Simulation summary

With r²SCAN, we obtain for orthorhombic WO2Cl2·H2O [Pmn2_1, no. 31] a formation energy of -1.50 eV per atom.
Calculations on hexagonal close-packed Zn (-1.2% biaxial strain in the (0001) plane) with PBEsol+D3(BJ) (remark: doubtful) yield an energy relative to the unstrained cell of 3.092 meV/atom.
Calculations on CaNi2P2 [I4/mmm] with GGA-PBEsol yield a volume of 13.8 Å³ per atom.
With r²SCAN+rVV10, we obtain for orthorhombic CsTl4I5 [Cmcm, no. 63] a bulk modulus of 18 GPa.
With EAM (force field), we obtain for rhombohedral TaW3 [R-3m, no. 166] (remark: doubtful: it relaxed to a cell whose proportions differ from the given one's by over 8%) a lowest optical phonon at the zone centre (negative if imaginary) of 54.93 cm⁻¹.
Experiment gives unstrained K2S (Fm-3m) a volume of 33.65 Å³/atom (diffraction). Calculations on K2S [Fm-3m] (+1% uniaxial strain along [111]) with PET-OMat-S (machine-learned potential) yield a volume of 34.9 Å³ per atom.
Calculations on cubic RbPaS3 [Pm-3m, no. 221] with an optimally tuned hybrid (PBE-based) yield a tuned share of exact exchange at short range of 26.0 % and a spread of the Wannier function that it's tuned on of 2.52 Å².
Calculations on orthorhombic CsMn3CuAs3 [Pmm2, no. 25] with r²SCAN yield a formation energy of -0.47 eV per atom.
Calculations on cubic GaAl3N4 [P-43m, no. 215] with GGA-PBE yield a static dielectric constant of 9.1.
With r²SCAN+U, we obtain for tetragonal SrFeSi2O6 [I4/m, no. 87] a volume of 13.7 Å³ per atom.
Calculations on matlockite-type PbBrF with r²SCAN yield an electronic permittivity by r2SCAN of 4.92.
Calculations on cubic Y3LuNi4Sb4 [P-43m, no. 215] with GGA-PBEsol yield a shear modulus (Hill average) of 63.33 GPa, a Young's modulus (Hill average) of 157.6 GPa, a highest zone-centre vibration of the computed cell of 211.8 cm⁻¹, an energy of mixing from LuNiSb and YNiSb in the F-43m structure of 1.58 meV/atom, a Poisson's ratio (Hill average) of 0.244 and a longitudinal speed of sound in a polycrystal of 4.862 km/s.